crystal & space group & case & measured & theory & result \\
\hline
BaBiMg$_2$Sb & P3m1 & - & - & r2SCAN & formation energy -0.88 eV per atom \\
PbSbSc$_2$ & Cmcm & - & - & HSE06 & Debye characteristic temperature from elastic data 248.4 K \\
Cl$_9$Nb$_2$S$_4$Tl$_5$ & Immm & - & - & r2SCAN+rVV10 & stiffness matrix element C$_{44}$ 20.1 GPa; stiffness matrix element C$_{55}$ 8.4 GPa; stiffness matrix element C$_{66}$ 7.0 GPa \\
NiAlS2 & I212121 & - & - & r2SCAN & energy above the hull (EAH) 52 meV/atom; cohesive energy per atom 4.40 eV per atom; density ρ 3.50 g/cm^3 \\
BaSrFeRuO6 & R-3m & 2 + 2 superlattice & - & HSE06 & magnetization M 0.80 μB per atom \\
BaCrS$_2$ & P4/nmm & - & - & SevenNet-l3i5 (machine-learned potential) & volume per atom 24.6 Å^3/atom \\
Y4AsTe3 & Cmmm & - & - & r2SCAN+rVV10 & stiffness matrix element C$_{11}$ 117 GPa; stiffness matrix element C$_{12}$ 22.0 GPa; stiffness matrix element C$_{13}$ 69.4 GPa; stiffness matrix element C$_{22}$ 159 GPa; stiffness matrix element C$_{23}$ 21.2 GPa; stiffness matrix element C$_{33}$ 120 GPa \\
Al$_4$IrRhSr$_2$ & Amm2 & - & - & r2SCAN & unscreened Drude plasma frequency ħω_p 4.18 eV; lowest unscreened intraband plasma energy over electric-field directions 2.13 eV; first (lowest) plasmon energy 13.60 eV; plasmonic quality factor −ε$_1$/ε$_2$ at 633 nm 0.80; solar absorptance at zero transmittance 41 %; fraction of daylight transmitted by a 10-nm-thick film 49 % \\
ReW$_8$ & I4/mmm & - & - & PET-OMat-S (machine-learned potential) & bulk modulus B$_0$ 296 GPa \\
AuSeTe & P2/c & - & - & r2SCAN+rVV10 & Au 5d electron count per atom (filled states) 9.5; centroid of the occupied Au 5d PDOS (E$_F$ = 0) -4.66 eV; Te 5s electron count per atom (filled states) 1.9; centroid of the occupied Te 5s PDOS (E$_F$ = 0) -11.36 eV; Te 5p electron count per atom (filled states) 4.1; centroid of the occupied Te 5p PDOS (E$_F$ = 0) -3.32 eV \\
(010) Al$_4$MoRu surface & Cmmm & film thickness 8.5 Å & - & PET-OMAD-S (machine-learned potential) & surface energy γ 1.29 J/m2 \\
RbK5O2Cl2 & Amm2 & - & - & r2SCAN+rVV10 & hole effective mass along [010] 0.77 m0; hole eff. mass (a direction) 6.5 m0; m*$_h$,∥c 11 m0 \\
Co$_3$Si & P6$_3$/mmc & - & - & r2SCAN & volume per atom 10.6 Å^3/atom \\
CoFe$_3$ & P4/nmm & - & Fe0.75Co0.25 (alloy, Im-3m): saturation moment per atom 2.45 μB (magnetization) & r2SCAN & magnetization M 2.47 μB per atom \\
CaMg3Au & P21/m & - & - & r2SCAN & imaginary part of the interband dielectric function at 3 eV 5.4; imaginary part of the interband dielectric function at 5 eV 2.1 \\
Ba$_3$N$_3$Ru & P6$_3$/m & - & - & r2SCAN & average partial charge on barium by Bader partitioning 1.25 e; average partial charge on ruthenium by Bader partitioning 0.66 e; average partial charge on nitrogen by Bader partitioning -1.42 e \\